Simulation summary

r2SCAN+U run on CoAlW2O8 (space group P-1) finished: convex hull distance ΔE_hull = 52 meV/atom, volumetric mass density = 7.68 g cm⁻³
r2SCAN+rVV10 run on CrN2Se2 (space group C2/m) finished: plasma frequency ω_p = 0.64 eV, rms Fermi velocity ⟨v_F²⟩^(1/2) = 2.13 ×10⁵ m/s, ρ·λ = 288 ×10⁻¹⁶ Ω m², minimum plasma frequency = 0.02 eV, largest intraband plasma frequency = 1.03 eV, ρ_0λ along the best axis = 122 ×10⁻¹⁶ Ω m²
r2SCAN+rVV10 with HSE06 band edges run on AgRb2As3Se6 (space group P21/c), silver-on-arsenic antisite defect, at (0.28, 0.09, 0.65) on a 4e lattice site finished: number of unpaired spins in charge state +1 = 1, number of unpaired spins in charge state 0 = 0.00, number of unpaired spins in charge state -1 = 1, number of unpaired spins in charge state -2 = 0.00
HISS run on Cu2ZnSiSe2Te2 (space group Fmm2), -1% uniaxial strain along [001] finished: theoretical E_gap = 1.4 eV
r2SCAN+U run on CrMnSb2O8 (space group Cmmm), absolute temperature 600 K finished: κ_lat = 12 W/(m K), κ_L (isotopically pure) = 12 W/(m K), lattice thermal conductivity including grain-boundary scattering (100 nm grains) = 8.9 W/(m K), lattice thermal diffusivity = 3.6 mm²/s, ρc_v = 3.42 MJ/(m³ K), specific-heat-weighted anharmonic phonon linewidth in percent of frequency = 2.2
r2SCAN+rVV10 run on HgEu3O (space group Pm-3m) finished: reflectance trough wavelength = 650 nm, reflectivity at the bottom of the spectral dip = 40 %
DFT-r2SCAN run on Ni4Pt5 (space group C2/m) finished: modulus of the Ni atomic spin moment with SO coupling = 0.94 μ_B, modulus of the Pt atomic spin moment with SO coupling = 0.39 μ_B, net spin magnetisation including spin-orbit coupling = 5.38 μB per formula unit
DFT-r2SCAN run on Sn3Pd2Sr (space group C2/m) finished: theoretical E_gap = 0.0 eV
r2SCAN+rVV10 run on KPb2Cl5 (space group P21/c) finished: F_vib including zero-point energy at 50 K = 20 meV/atom, F_vib including zero-point energy at 100 K = 13 meV/atom, F_vib including zero-point energy at 200 K = -15 meV/atom, F_vib including zero-point energy at 298 K = -55 meV/atom, F_vib including zero-point energy at 600 K = -221 meV/atom, F_vib including zero-point energy at 1000 K = -500 meV/atom
DFT-r2SCAN run on HfFeP (space group Pnma), (112) surface finished: work function = 4.0 eV
r2SCAN+rVV10 run on SbPS4 (space group P21/m) finished: ΔH_f = -0.2 eV atom⁻¹
DFT-PBEsol run on Pd15CuIn4 (space group P4/mmm), neutral In vacancy (site 2 of 2), 40-atom cell, from the pure elements finished: formation energy = 3.6 eV
DFT-HSE06 run on NbBiO4 (space group Cmc21), ε_[010] = -1%, uniaxial finished: theoretical lowest direct bandgap = 3.934 eV; vs experiment: NbBiO4 (P-1): optical gap 3.36 eV (at an unstated temperature, by diffuse reflectance, on a polycrystal)
r2SCAN+rVV10 run on MgPo (space group F-43m) finished: shear elastic modulus = 11.1 GPa, Young's modulus E = 30.0 GPa, Poisson's coefficient ν = 0.35, volumetric mass density = 5.33 g cm⁻³, bulk modulus of elasticity = 33.4 GPa, universal anisotropy index A^U = 1.0; vs experiment: MgPo (NiAs type, P63/mmc): density 6.7 g/cm³ (calculated from lattice parameters)
HISS run on ordered BeTe0.75Se0.25 (space group Amm2), +1% biaxial strain parallel to (010) finished: theoretical E_gap = 2.7 eV
DFT-r2SCAN run on Mg4ScNb3N8 (space group R-3m) (remark: metallic, and in good metals electrons carry most of the heat) finished: B/G ratio = 1.39, longitudinal sound velocity v_L = 8.91 km/s, v_t = 5.40 km/s, Debye sound velocity v_D = 5.97 km/s, Θ_D = 811 K, amorphous limit of the lattice thermal conductivity = 2.3 W/(m K)